Computed values

At the HSE06@PBE level, c-boron phosphide shows a calculated band gap of 2.0 eV. As measured, it has a band gap of 2.02 eV (zinc blende, single crystal, 298 K, indirect, photo-emf at Au contact).

At the DFT-HSE06 level, YAg2F5 in Pnma shows a calculated band gap of 3.8 eV.

At the GW (G0W0 from r2SCAN) level, InGaSSe in R3m, rhombohedral shows a calculated band gap of 1.8 eV.

At the DFT-HSE06 level, TlBiPa2O8 in I-4 shows a calculated band gap of 2.5 eV.

At the DFT (LDA) level, Sr2Ca2Sb2S in I4/mmm shows a calculated band gap of 0.6 eV.

At the DFT-HSE06 level, Li2ZrS3 in C2/m shows a calculated band gap of 2.3 eV.

According to DFT-r2SCAN, the (001) surface of Ti2GeO6 in C2/c (10.1 Å film) has a calculated band gap of 3.3 eV.

According to DFT-r2SCAN, RbNiNp2S4 in Cmcm, orthorhombic has a calculated band gap of 0.0 eV.

At the DFT-HSE06 level, ε-bismuth trioxide (+3% biaxial strain in the (100) plane, other dimensions held) shows a calculated band gap of 3.3 eV. Measurements on unstrained Bi2O3 (phase not stated) find a band gap of 2.8 eV (300 K, direct).

According to DFT-HSE06, Ag2Al2Te3Se in C2, monoclinic has a calculated band gap of 2.1 eV.

According to optB86b-vdW, MgHfNi4 in F-43m, cubic (-2.4% biaxial strain in the (001) plane) has a calculated band gap of 0.0 eV.

At the r2SCAN+rVV10 level, AlVTe2O8 in P21/c, monoclinic shows a calculated band gap of 2.9 eV. In the lab, it shows a band gap of 2.9 eV (UV-vis diffuse reflectance).

At the DFT-HSE06 level, C14H28N2O12Zn in P-1 shows a calculated band gap of 4.2 eV.

According to DFT-PBEsol, ordered MoS1.75Te0.25 in R3m, rhombohedral has a calculated band gap of 0.0 eV.

At the DFT-HSE06 level, Mg2Ga2S5 in P-3m1 shows a calculated band gap of 2.4 eV.

At the r2SCAN0 level, BeMg2ZnTe4 in P-42m, tetragonal shows a calculated band gap of 3.7 eV.

At the DD-r2SCANH level, Ba2Sr4TiO8 in I4/mmm, tetragonal shows a calculated band gap of 4.8 eV.

At the HISS level, ZrSnS4 in P2/m, monoclinic shows a calculated band gap of 1.1 eV.

According to rev-vdW-DF2, oxygen in I4/mmm, tetragonal (at 6 GPa) has a calculated band gap of 0.0 eV.

At the DFT-HSE06 level, Cs3SbO4 in Pnma, orthorhombic shows a calculated band gap of 4.7 eV.

According to DFT-r2SCAN, Sm3MgMn4Si4 in P4mm, tetragonal (remark: 4f levels left out) has a calculated band gap of 0.0 eV.

According to PBE0, SnCd3SeTe3 in R3m, rhombohedral has a calculated band gap of 1.6 eV.

According to DFT-HSE06, Ti2S3Te in Pmn21 has a calculated band gap of 0.0 eV.

At the DFT-HSE06 level, K3TmSb2O6 in P-3m1, trigonal (remark: 4f levels left out) shows a calculated band gap of 3.8 eV.